AM05 predicts that In3BiTe2 [I4/mmm] has a near-Fermi-level density of states (DOS, window half-width ≈ 0.2 eV) of 0.387 states/eV per atom.

DFT-r2SCAN gives rhombohedral Co3 Ga2 V2 [R-3m, rhombohedral] an average imaginary part of the interband relative permittivity (800–2500 nm) of 23.

DFT-PBEsol predicts that a neutral native Si interstitial in monoclinic C1 Ge10 Si1 [Cm, monoclinic] (36-atom simulation cell) has a near-Fermi-level density of states (DOS, window half-width ≈ 0.4 eV) of 0.105 states/eV per atom.

DFT-r2SCAN predicts that orthorhombic Co1 Cr1 Ta1 [Amm2, orthorhombic] has a Drude plasma frequency of 2.29 eV, an RMS Fermi velocity of 1.60 ×10⁵ m/s, a ρλ of 16.8 ×10⁻¹⁶ Ω m², a min. plasma freq. of 2.21 eV, a maximum Drude plasma frequency of 2.34 eV and a resistivity–mean free path product along the best axis of 16.5 ×10⁻¹⁶ Ω m².

DFT-HSE06 predicts that a (10-11)-oriented trigonal As1 O6 Sb1 Sr1 surface [P312, trigonal] (top layer 2 O, then Sb, from the bulk band edges) has a surface electron affinity (EA) of 3.41 eV.

DFT-r2SCAN gives La8RuIr2Pd [P2/m] an orbital-resolved DOS at EF for La 5d (eV⁻¹ per La atom) of 0.93, an orbital-resolved DOS at EF for La 4f (eV⁻¹ per La atom) of 0.088, an orbital-resolved DOS at EF for Ru 4d (eV⁻¹ per Ru atom) of 0.19, an orbital-resolved DOS at EF for Ir 5d (eV⁻¹ per Ir atom) of 0.11 and an orbital-resolved DOS at EF for Pd 4d (eV⁻¹ per Pd atom) of 0.080.

WC predicts that tetragonal Cu2 Pd1 Pt5 [I4/mmm, tetragonal] has a near-Fermi-level density of states (DOS, window half-width ≈ 0.2 eV) of 0.881 states/eV per atom.

DFT-r2SCAN gives orthorhombic Cu1 Rh5 Zr6 [Immm, orthorhombic] a volume-normalized absorption cross section of a small nanosphere in water (400–700 nm) of 20 μm²/μm³ and a volume-normalized absorption cross section of a small nanosphere in water (700–1350 nm) of 5.0 μm²/μm³.

DFT-PBEsol gives monoclinic La2 O2 Sr2 Te3 [C2/m, monoclinic] a me* of 0.46 m_0.

DFT-r2SCAN predicts that monoclinic S2 Sc5 Se5 [C2/m, monoclinic] has an EFG tensor eigenvalue Vzz for S of -1.45 ×10²¹ V/m², a sulfur electric field gradient (EFG) asymmetry parameter of 0.85, a size of the S NMR quadrupolar coupling CQ of 2.43 MHz and a position of the highest-frequency peak in the sulfur NQR spectrum of 1.35 MHz.

DFT-r2SCAN gives the (105) surface of Mo2N [I41/amd] a vacuum work function of 3.83 eV. In the lab, Mo2N (phase not stated) shows a work function of 5.33 eV.

r²SCAN+rVV10 predicts that the IrGe4(0001)/ZnRh2O4(111) interface has a minimum interfacial distance of 1.91 Å.

DFT-r2SCAN predicts that hexagonal B1 O9 Pr3 W1 [P6_3, hexagonal] (at T = 300 K) has a 100 × F_cubic/F_harmonic at classical thermal displacements of 14, a percent 4-phonon contribution to τ⁻¹ of heat-carrying phonons of 9 and a percentage contribution of tunneling to thermal conductivity of 16.

r²SCAN+rVV10 predicts that triclinic C12H12N2Te2 [P-1, triclinic] has a tellurium 5s occupation number per atom of 1.8, an occupied Te 5s band centre relative to the VBM of -10.79 eV, a tellurium 5p occupation number per atom of 3.8 and an occupied Te 5p band centre relative to the VBM of -2.46 eV.

DFT-r2SCAN gives Pt3Ga2Sb [Cmcm] a Fermi-level density of states g(EF) in the presence of SOC of 0.40 per eV per atom.

an optimally tuned hybrid with spin-orbit coupling gives monoclinic Cu1 P2 [P2_1/c, monoclinic] a computed E_gap of 1.38 eV. Measurements on it find a band gap of 1.55 eV (optical absorption edge at room temperature).